Calculated properties

Ga4Bi3N in #221 by LDA → average volume per atom 21.8 A^3/atom
BaDy2CoO5 in Pnma by r²SCAN+U → average volume per atom 13.8 A^3/atom; vs experiment: BaDy2CoO5 (Immm): volume 13.93 Å³/atom (diffraction)
ZrTiV3Fe in R3m by r²SCAN+rVV10 → average volume per atom 14.8 A^3/atom
Rb2KI3 in P-3m1 by PET-MAD-S 1.6 (machine-learned potential) → average volume per atom 48.4 A^3/atom
Cs4RbReO6 in C2/m by r2SCAN → average volume per atom 21.4 A^3/atom
Au3ZnSb2 in I4/mmm by r2SCAN → average volume per atom 21.9 A^3/atom
cuprous telluride in #96 by PBEsol+U → average volume per atom 18.9 A^3/atom
Ba3Ru2OsO9 in #166 by r2SCAN → average volume per atom 14.0 A^3/atom
Sc2Sn in P63/mmc by LDA → average volume per atom 21.2 A^3/atom
CsLiSnBr6 in P312 by PBEsol+D3(BJ) → average volume per atom 34.7 A^3/atom
MoFe3Si2 in #123, -0.8% strain applied along the [001] axis by HISS → average volume per atom 10.6 A^3/atom
3R-tantalum diselenide in #160 by rev-vdW-DF2 → average volume per atom 22.4 A^3/atom; vs experiment: TaSe2 (P63/mmc): volume 21.67 Å³/atom (diffraction)
KRhTe2 in #166 by BEEF-vdW → average volume per atom 29.4 A^3/atom
NaGaTe2 in I4/mcm by r2SCAN → average volume per atom 29.1 A^3/atom
LiCuO in #139 by r2SCAN → average volume per atom 11.3 A^3/atom; vs experiment: volume 11.50 Å³/atom (diffraction)
Zr3Br2Cl4 in P3m1 by rev-vdW-DF2 → average volume per atom 23.1 A^3/atom